First-principles data

Na₃Cu(NO₃)(P₂O₇)·3H₂O [#11] was studied in hybrid DFT (HSE06), where its magnitude of the largest Cu magnetic moment within atomic spheres equals 0.78 μB.
LiCuCo3O8 [C2/m] was studied in hybrid DFT (HSE06), where its magnitude of the largest Co magnetic moment within atomic spheres equals 0.98 μB, its magnitude of the largest Cu magnetic moment within atomic spheres equals 0.58 μB and its magnitude of the largest O magnetic moment within atomic spheres equals 0.11 μB.
Within hybrid DFT (HSE06), Y₂NiRuO₆ [#14] is found to have a magnitude of the largest Ni magnetic moment within atomic spheres of 1.67 μB and a magnitude of the largest Ru magnetic moment within atomic spheres of 1.13 μB.
Within hybrid DFT (HSE06), Rb₃TiF₈ [#63] is found to have a magnitude of the largest F magnetic moment within atomic spheres of 0.48 μB.
Sr₃ZnRhO₆ [#167] was studied in hybrid DFT (HSE06), where its magnitude of the largest Rh magnetic moment within atomic spheres equals 0.58 μB. Measurements on Sr3ZnRhO6 (R-3c) find an ordered moment of 0.7 μB (for Rh, by neutron diffraction, on a powder).
C₄H₈Cl₃MoO₂ [#2] was studied in hybrid DFT (HSE06), where its magnitude of the largest Mo magnetic moment within atomic spheres equals 0.38 μB.
CaPdF₅ [#15] was studied in hybrid DFT (HSE06), where its magnitude of the largest Pd magnetic moment within atomic spheres equals 0.60 μB.
Within hybrid DFT (HSE06), RbAg₂TiF₈ [#2] is found to have a magnitude of the largest Ag magnetic moment within atomic spheres of 0.30 μB and a magnitude of the largest F magnetic moment within atomic spheres of 0.16 μB.
Mn₂V₃W(PO₄)₆ [#1] was studied in hybrid DFT (HSE06), where its magnitude of the largest Mn magnetic moment within atomic spheres equals 4.33 μB, its magnitude of the largest V magnetic moment within atomic spheres equals 1.53 μB and its magnitude of the largest W magnetic moment within atomic spheres equals 0.43 μB.
KCoB4O6F3 [P21/c] was studied in hybrid DFT (HSE06), where its magnitude of the largest Co magnetic moment within atomic spheres equals 2.65 μB.
Within hybrid DFT (HSE06), Ce₂ThN₃ [#164] is found to have a magnitude of the largest Ce magnetic moment within atomic spheres of 0.90 μB.
CrV₂O₆ [#5] was studied in hybrid DFT (HSE06), where its magnitude of the largest Cr magnetic moment within atomic spheres equals 2.45 μB and its magnitude of the largest V magnetic moment within atomic spheres equals 0.74 μB.
Within hybrid DFT (HSE06), NaCrBr₄ [#12] is found to have a magnitude of the largest Cr magnetic moment within atomic spheres of 2.94 μB.
Within hybrid DFT (HSE06), Co3Sn(PO4)4 [Pm] is found to have a magnitude of the largest Co magnetic moment within atomic spheres of 3.12 μB and a magnitude of the largest O magnetic moment within atomic spheres of 0.15 μB.
Na3V3O8 [C2/m] was studied in hybrid DFT (HSE06), where its magnitude of the largest V magnetic moment within atomic spheres equals 1.52 μB.
Within hybrid DFT (HSE06), SrCu(SO₄)₂ [#2] is found to have a magnitude of the largest Cu magnetic moment within atomic spheres of 0.81 μB.